Computed values

compound  symmetry  case  method  result  lab value
CoScTe  F-43m  -  r²SCAN+rVV10  density 7.13 g/cc; atomisation energy per atom 4.70 eV atom⁻¹  -
nickel manganite  Fdd2  -  r²SCAN+U+rVV10  density 5.20 g/cc; decomposition energy ΔEd (compound minus competing phases) 70 meV atom⁻¹  -
inverse perovskite strontium lithium hydride  -  carriers: holes  full matrix elements in PBEsol, on HSE06's bands  hole mobility μh (full matrix elements) 450 cm²/Vs  -
Fe2TaVO6  R3  -  r²SCAN  largest atomic magnetic moment 3.54 μ_B; μ0M 0.22 T; energy advantage of parallel spin alignment over the best alternative arrangement -106.6 meV per magnetic atom  -
B2 LuHg  -  -  GGA-PBE  DOS within ~0.2 eV of EF 0.659 states/eV per atom; average Fermi velocity 5.590 10⁵ m/s  -
Ni3TiS5  P-3m1  -  GGA-PBE  decomposition energy ΔEd (compound minus competing phases) 46 meV atom⁻¹  -
Ba2PI  R-3m  -  HSEsol  ΔEf -1.6 eV atom⁻¹  -
omega-phase niobium  -  -  PET-MAD-S 1.6 (machine-learned potential)  volume 18 Å^3/atom  Nb (Im-3m): volume 17.98 Å³/atom (diffraction)
LaYBiO2  C2/m  -  r²SCAN+rVV10  density 7.20 g/cc; decomposition energy ΔEd (compound minus competing phases) -1 meV atom⁻¹; atomisation energy per atom 6.34 eV atom⁻¹; density of states at the Fermi level 0.07 per eV per atom  -
Ti2CN  R-3m  Vac_N⁰ center, 28-atom supercell, elemental reference states  GGA-PBE  formation enthalpy 2.3 eV  -
cubic potassium antimonide  Fm-3m  -  PBE+D3(BJ)  volume 37 Å^3/atom  volume 38.29 Å³/atom (diffraction)
HoCO2N  Cc  -  r²SCAN  ΔEf -2.0 eV atom⁻¹  -
Ca2SnAsBr5  P3m1  -  r²SCAN+rVV10  volume 32 Å^3/atom  -
LiIrS2  P-3m1  element: Li  r²SCAN+rVV10, harmonic  r2SCAN rms vibrational amplitude of Li per Cartesian direction at 298 K 0.149 Å  -
2H delafossite copper gallium oxide  -  -  PET-OMAD-S (machine-learned potential)  single-crystal elastic constant C44 24.09 GPa; νH 0.347; longitudinal wave velocity of the polycrystalline aggregate 6.130 km/s; polycrystalline shear wave velocity 2.970 km/s; Debye temperature from elastic constants 448.1 K  -
LiSAF  F-43m  -  r²SCAN0  volume 12 Å^3/atom  -